DFT results

[HSE] Cs5I4Cl (P4/mmm, #123): theoretical minimum vertical gap between the valence and conduction bands = 5.02 eV
[HSE] cadmium beryllium sulfide (Cd3BeS4) (P6_3mc, #186): theoretical minimum vertical gap between the valence and conduction bands = 2.77 eV
[r2SCAN+rVV10] LiSbS2 (C2/m): theoretical minimum vertical gap between the valence and conduction bands = 1.80 eV
[GGA-PBE] beryllium aluminum selenide (BeAl2Se4) (I-4, #82): theoretical minimum vertical gap between the valence and conduction bands = 2.51 eV
[r²SCAN] sodium cobalt nitride (NaCoN) (P2_1/c, #14): theoretical minimum vertical gap between the valence and conduction bands = 0.37 eV
[HSE] nickel(III) oxide (R-3, #148): theoretical minimum vertical gap between the valence and conduction bands = 2.52 eV, crystallographic density Dx = 6.09 g/cc; vs experiment: Ni2O3 (phase not stated): density 4.83 g/cm³
[HSE] Ba2SnS3F2 (Pnma): theoretical minimum vertical gap between the valence and conduction bands = 3.46 eV
[r²SCAN] Eu2ZrNb2O10 (C2/c): theoretical minimum vertical gap between the valence and conduction bands = 0.66 eV
[HSE] Be(BF4)2 (C2): theoretical minimum vertical gap between the valence and conduction bands = 10.58 eV
[HSE06+D3] IrPSe (P2_13, #198): theoretical minimum vertical gap between the valence and conduction bands = 2.84 eV, crystallographic density Dx = 10.63 g/cc, formation energy with respect to competing phases = 14 meV per atom; vs experiment: density 10.3 g/cm³ (pyrite type, 298 K, ordered, X-ray density)
[r²SCAN] Zn2GaTaN4 (I-4): theoretical minimum vertical gap between the valence and conduction bands = 3.52 eV
[HSE] Li2SmErTe4 (R-3m) (remark: 4f levels left out): theoretical minimum vertical gap between the valence and conduction bands = 2.28 eV
[HSE] AgSbF8 (P-1, #2): theoretical minimum vertical gap between the valence and conduction bands = 2.81 eV
[HSE] TiK2OS2 (C2/c, #15): theoretical minimum vertical gap between the valence and conduction bands = 2.55 eV
[HSE] PbMg2F6 (P4/mmm): theoretical minimum vertical gap between the valence and conduction bands = 6.73 eV, crystallographic density Dx = 4.88 g/cc
[HSE] Ca2GeSiN4 (Cm, #8): theoretical minimum vertical gap between the valence and conduction bands = 3.67 eV, crystallographic density Dx = 3.93 g/cc
[HSE] Bi3O4Cl (P4/mmm): theoretical minimum vertical gap between the valence and conduction bands = 2.54 eV
[HSE] sodium barium bismuth oxide (Na2BaBi2O5) (P1, #1): theoretical minimum vertical gap between the valence and conduction bands = 3.55 eV
[HSE] silver indium gallium sulfide (Ag2InGaS4) (I-4, #82): theoretical minimum vertical gap between the valence and conduction bands = 1.85 eV, crystallographic density Dx = 4.71 g/cc, formation energy with respect to competing phases = 1 meV per atom
[r2SCAN+U] CoCaSi2O6 (C2/c, #15): theoretical minimum vertical gap between the valence and conduction bands = 3.66 eV
[HSE] magnesium metagermanate ilmenite: theoretical minimum vertical gap between the valence and conduction bands = 6.15 eV, crystallographic density Dx = 4.98 g/cc, formation energy with respect to competing phases = 14 meV per atom; vs experiment: density 4.97 g/cm³ (ilmenite); MgGeO3 (Pbca): optical gap 5.68 eV (polycrystal, 295 K, diffuse reflectance)
[HSE] SrSn2Br6 (C2/m): theoretical minimum vertical gap between the valence and conduction bands = 3.63 eV
[HSE] TaCu3Se3S (R3m, #160): theoretical minimum vertical gap between the valence and conduction bands = 3.18 eV, crystallographic density Dx = 5.73 g/cc, formation energy with respect to competing phases = -1 meV per atom
[HSE] Sn8Ba13Si6As22 (I-42m, #121): theoretical minimum vertical gap between the valence and conduction bands = 1.27 eV